Computed values

MnAs2Se4 in C2/m, no. 12 / DFT-HSE06 / calculated band-gap energy 1.21 eV
Cs2ZnSn3Se8 in P212121, no. 19, using the r2SCAN-rVV10 relaxed structure / mBJ / calculated band-gap energy 1.86 eV; vs expt.: band gap = 2.12 eV (orthorhombic)
Na3Sn2ClF6 in R-3c, no. 167 / B3LYP / calculated band-gap energy 4.88 eV; vs expt.: optical gap = 3.88 eV (UV-vis-NIR diffuse reflectance edge)
K3Y3ZrSe8 in R-3m, no. 166 / r²SCAN+rVV10 / calculated band-gap energy 1.75 eV
In in R-3m, no spin / DFT-r2SCAN / calculated band-gap energy 0.00 eV; vs expt.: In (I4/mmm): band gap = 0 eV (a metal, no gap)
Rb2InBi in Cmcm, no. 63 / DFT-r2SCAN / calculated band-gap energy 0.00 eV
Mg2MnNb2O8 in C2/c, no. 15 / r²SCAN+U / calculated band-gap energy 2.89 eV
Na2CuMgBr5 in Cmc21, no. 36 / DFT-HSE06 / calculated band-gap energy 3.36 eV
RbBBr4 in Cmcm, no. 63 / DFT-HSE06 / calculated band-gap energy 5.94 eV
Cm4Po3S4 in C2/m, no. 12 / DFT-HSE06 / calculated band-gap energy 1.70 eV
Mg8Ni2In in C2/m, no. 12 / DFT-r2SCAN / calculated band-gap energy 0.00 eV
LaInSnBi in Pmmm, no. 47 / r²SCAN+rVV10 / calculated band-gap energy 0.00 eV
Cs2LiAlCl6 in Fm-3m, at 1 GPa / WC / calculated band-gap energy 3.82 eV
SrCoPdO6 in P-31m, no. 162, ε_[0001] = -1%, uniaxial / DFT-PBEsol / calculated band-gap energy 0.00 eV
FeCo2CuN in P4/mmm, no. 123 / DFT-HSE06 / calculated band-gap energy 0.00 eV
FeCoPd4Pt10 in C2/m / DFT-HSE06 / calculated band-gap energy 0.00 eV